{"formula": "tetragonal Sr₃Ti₂O₇(001)/tetragonal Ga₂AsP(001) [zincblende (100)] junction", "xc": "r2SCAN+rVV10", "W_sep [J/m^2]": 1.17, "d_min (film–substrate) [angstrom]": 1.90, "interface dipole potential step ΔV [eV]": -2.97}
{"formula": "V5WRu2", "sg": "I4/mmm", "xc": "r2SCAN", "unscreened Drude plasma energy [eV]": 5.13, "unscreened plasma energy (minimum over polarisation directions) [eV]": 4.58, "lowest volume plasmon energy E_p [eV]": 11.05, "solar absorptance α_s (opaque) [%]": 36, "daylight transmission at 10 nm thickness [%]": 13, "width of the hyperbolic frequency range [eV]": 0.00}
{"formula": "orthorhombic MnBaRbO₄", "sg": "#62", "xc": "r2SCAN+U", "net magnetization [T]": 0.19}
{"formula": "hexagonal NbLuN₂", "sg": "#194", "xc": "r2SCAN", "non-SOC r2SCAN band gap [eV]": 0.32}
{"formula": "geikielite (MgTiO3)", "sg": "R-3", "xc": "PBEsol", "ΔH_f [eV atom⁻¹]": -3.03, "measured": "formation enthalpy = -1570 kJ/mol (298 K, Kubaschewski's thermochemical tables)"}
{"formula": "MnCrGeO6", "sg": "P42nm", "xc": "r2SCAN+U", "spacing between the uppermost valence band and the next one of like spin [eV]": 0.00}
{"formula": "tetragonal Ti₃B₂", "sg": "#127", "xc": "r2SCAN", "occupation n_3d per Ti atom": 2.8, "band center ε_3d − E_F of occupied Ti states [eV]": -1.58, "occupation n_2p per B atom": 2.7, "band center ε_2p − E_F of occupied B states [eV]": -2.82}
{"formula": "tetragonal AgLiCl₂", "sg": "#122", "xc": "r2SCAN", "electric field gradient V_zz at Li [×10²¹ V/m²]": -0.006, "(V_xx − V_yy)/V_zz at the Li site": 0.00, "abs(C_Q) for Li [MHz]": 0.0058, "highest nuclear quadrupole resonance frequency of lithium [MHz]": 0.0029, "electric field gradient V_zz at Ag [×10²¹ V/m²]": 2.23, "(V_xx − V_yy)/V_zz at the Ag site": 0.00}